DFT results

formula, space group, system, theory, cell volume per atom [Å^3/atom], measured
CdCu2GeSe3S, Cm, -, r²SCAN, 22.2, -
SrMn3O4, Cmmm, -, r²SCAN, 13.6, -
TaHfB4, Immm, -, rev-vdW-DF2, 9.4, -
CrVF6, R-3, -, GGA-PBEsol, 11.9, -
NiFe3Zr3Ge2, P-62m, -, r²SCAN, 16.0, -
Rh3VGe2, Imma, -, r²SCAN, 13.9, -
C7H7NO5S, P-1, -, r2SCAN+rVV10, 9.9, "volume = 10.45 Å³/atom (130 K, diffraction)"
PbCdTl2S4, I-42m, -, GGA-PBEsol, 25.0, -
β-MoSi2, P6222, -1.5% uniaxial strain along [0001], GGA-PBEsol, 13.1, unstrained MoSi2 (I4/mmm): volume = 13.42 Å³/atom (diffraction)
AlRhRuSc, Pmmm, -, r²SCAN, 14.7, -
Al9NiRu2Cu4, P4mm, -, HSE12s, 13.3, -
AsSb3Se2Te4, R3m, -, r2SCAN+D3(BJ), 29.7, -
AlW, P4/mmm, -, SCAN, 15.0, -
Ir2BaO6, P-31m, -, GGA-PBEsol, 14.8, -
MnEr6Te2, P-62m, -, r²SCAN, 26.4, -
PtNi2Zr, I-4m2, -, r²SCAN, 14.2, -